AgAs2CdLa (space group No. 156) | HSE06 | theoretical energy gap: 1.07 eV
AlBa2O6Ta (space group No. 123) | HSE06@PBE | theoretical energy gap: 2.81 eV
KO5RbSrW (space group No. 129) | r2SCAN | theoretical energy gap: 3.26 eV
AlMgN3Si (space group No. 4) | HSE06 | theoretical energy gap: 5.53 eV
Pt4Tl2Bi3I3 (space group Cm), sheet, 2 layers | HSE06 | theoretical energy gap: 1.03 eV
Br6Cs2CuIn (space group No. 225) | HSEsol | theoretical energy gap: 0.57 eV
rock-salt CNb (space group No. 225), at 2 GPa | r2SCAN | theoretical energy gap: 0.00 eV; vs measured: CNb (Fm-3m) at ambient pressure: band gap = 0 eV (a metal, no gap)
AgAu2IS (space group No. 129) | HSE06 | theoretical energy gap: 0.96 eV